Simulation summary

Formula, Space group, Case, experiment, Method, Remark, Result
6H-CSi, "P6_3mc, #186", +1.6% uniaxial strain along [0001], -, PBEsol, -, "E_strained − E_unstrained 4.308 meV per atom; σ (uniaxial, tension positive) 8.320 GPa"
CaRu2P2, I4/mmm, -, "a = 4.046, c = 9.771 Å (ThCr2Si2 type)", PBEsol, -, calculated density 6.441 g/cm3; mean NN distance 2.479 angstrom; a-axis length 4.032 angstrom; length of lattice vector c 9.648 angstrom; avg. NN distance at the P site (5 neighbors) 2.361 angstrom
PbSc3Se4, "Pm-3m, #221", -, -, PBE, -, bulk elastic modulus 69 GPa
B3 AlAs, -, "+2% biaxial strain in the (111) plane, other dimensions held", unstrained AlAs (F-43m): smallest direct gap = 3.13 eV (Gamma-Gamma), B3LYP, -, theoretical Eg (direct) 2.953 eV
Fe3Li2Mo3O8, "C2/m, #12", -, -, r2SCAN+U, -, heat of formation -1.6 eV per atom
GeSSe, -, "sheet, two layers, parallel, Se over Ge", -, HSE03, "doubtful: the step to a band edge, which was taken from another method's bands, may not hold here", CBM depth below vacuum 6.0 eV
211 MAX phase AlCNb2, -, at 6 GPa, -, PBE, -, mean atomic volume 14 A^3/atom
marcasite-type RuSb2, -, -, -, PBEsol, -, frequency of the lowest Γ-point optical mode (negative values denote imaginary frequencies) 88.60 cm^-1
Cl5ScSr, "C2/c, #15", -, -, r2SCAN, -, calculated density 2.45 g/cm3; E_compound − E_competing phases 62 meV per atom; E_coh 4.32 eV per atom
O6SnTeZn, "P312, #149", -, -, HSE06, -, theoretical smallest valence-to-conduction band separation at the same k-point 3.59 eV; calculated density 6.40 g/cm3; E_compound − E_competing phases 75 meV per atom
B1 CNb, -, at 6 GPa, "CNb (Fm-3m) at ambient pressure: Young's modulus = 580 GPa; CNb (cubic, Fm-3m) at ambient pressure: shear modulus = 200 GPa (293 K); CNb (rock salt, Fm-3m) at ambient pressure: C11 = 620 GPa (single crystal), C12 = 200 GPa (single crystal)", PBEsol, -, average DOS within approximately ±0.2 eV of the Fermi level 0.353 states/eV per atom; average vF 8.325 10⁵ m/s; arithmetic mean of the Voigt and Reuss shear moduli 233.0 GPa; polycrystalline Young's modulus (Hill) 571.1 GPa; single-crystal elastic constant C11 779.2 GPa; single-crystal elastic constant C12 130.7 GPa
NiCu2Pt, F-43m, -, -, LDA, -, theoretical band gap Eg 0.0 eV
AgF, "R-3m, #166", -, "AgF (phase not stated): band gap = 2.8 eV (single crystal, indirect)", HSE06, -, theoretical band gap Eg 1.2 eV
CO3Rb2, "Cmcm, #63", -, CO3Rb2 (P21/c): volume = 17.97 Å³/atom (diffraction), r2SCAN, -, mean atomic volume 32 A^3/atom
MnO2Se3U2, "I4/mmm, #139", -, -, r2SCAN, -, calculated density 8.62 g/cm3; E_coh 5.65 eV per atom; electronic DOS g(EF) 0.43 per eV per atom
GaInS3, "R-3, #148", "+1.5% uniaxial strain along [0001], other dimensions held", -, r2SCAN+D3(BJ), -, "E_strained − E_unstrained 2.031 meV per atom; σ (uniaxial, tension positive) 2.162 GPa"
Zr(HPO3)2, P-3m1, -, -, r2SCAN, -, heat of formation -2.3 eV per atom
BO3Rh, "R-3c, #167", -, -, GW (G0W0@r2SCAN), -, theoretical band gap Eg 2.8 eV
GdO6OsSr2, "C2/m, #12", -, -, r2SCAN, -, theoretical band gap Eg 0.9 eV
Al2ILa2, "P6_3/mmc, #194", -, -, r2SCAN+rVV10, -, heat of formation -0.9 eV per atom
Cs2F6Ti, "P-3m1, #164", -, -, HSEsol, -, magnetization M 0.0 μ_B/atom
BaZnGaPb2, I4mm, -, -, "phonons alone in r2SCAN, at 300 K", -, electron mean free path λ at 300 K (r2SCAN) 11.7 nm
LiCoNbSe4, P3m1, -, -, r2SCAN, -, magnetization M 0.0 μ_B/atom
AsGa3P2, "I-4m2, #119", -, -, PBEsol, -, single-crystal elastic constant C33 125.6 GPa; single-crystal elastic constant C44 62.84 GPa; Poisson's ratio (Voigt–Reuss–Hill average) 0.242; calculated Vickers hardness (empirical relation) 7.494 GPa; polycrystalline longitudinal elastic wave velocity vl 5.646 km/s; aggregate shear-wave velocity VS 3.292 km/s